When Nb16Ni8C3 (R-3m) is calculated with DFT (r2SCAN), the G is 58 GPa and the Young's modulus (Y) is 159 GPa.
When BaAgSF (P4/nmm) is calculated with DFT (r2SCAN), the G is 27 GPa and the Young's modulus (Y) is 69 GPa.
Experiment gives LaSn3 (Pm-3m) a Young's modulus of 64 GPa (nanoindentation). When L12 LaSn3 (Pm-3m) is calculated with r2SCAN+rVV10, the G is 30 GPa and the Young's modulus (Y) is 78 GPa.
We ran DFT (r2SCAN) on Ca2NiZn3Ga4 (P-4m2) and found that its G is 30.3 GPa, its Young's modulus (Y) is 79.6 GPa, its ν is 0.31, its mass density is 5.60 g cm⁻³, its bulk modulus is 70.2 GPa and its universal elastic anisotropy index is 0.30.
We ran DFT (r2SCAN) on CaPb3Te4 (Cmmm) and found that its G is 25 GPa and its Young's modulus (Y) is 62 GPa.
We ran DFT (r2SCAN) on Fe5Ir3 (Cmmm) and found that its G is 114 GPa and its Young's modulus (Y) is 295 GPa.
When Nd2Pt3Sn5 (Cmc21) is calculated with DFT (r2SCAN), the G is 44 GPa and the Young's modulus (Y) is 115 GPa.
We ran r2SCAN+rVV10 on GaAlS3 (Cmc21) and found that its G is 26.4 GPa, its Young's modulus (Y) is 66.6 GPa, its ν is 0.26, its mass density is 3.28 g cm⁻³, its bulk modulus is 36.3 GPa and its universal elastic anisotropy index is 4.9.
We ran DFT (r2SCAN) on rock-salt GeSe (Fm-3m) and found that its G is 50 GPa and its Young's modulus (Y) is 118 GPa.
When TiNb3Ga2C2 (P3m1) is calculated with DFT (r2SCAN), the G is 112 GPa, the Young's modulus (Y) is 278 GPa, the ν is 0.24, the mass density is 7.16 g cm⁻³, the bulk modulus is 180 GPa and the universal elastic anisotropy index is 0.11.
We ran DFT (r2SCAN) on Sc2MgC (P63/mmc) and found that its G is 35.9 GPa, its Young's modulus (Y) is 91.4 GPa, its ν is 0.27, its mass density is 2.70 g cm⁻³, its bulk modulus is 66.4 GPa and its universal elastic anisotropy index is 2.3.
When La2Ag3Au2 (C2/m) is calculated with DFT (r2SCAN), the G is 23.1 GPa, the Young's modulus (Y) is 63.2 GPa, the ν is 0.36, the mass density is 10.1 g cm⁻³, the bulk modulus is 77.7 GPa and the universal elastic anisotropy index is 0.72.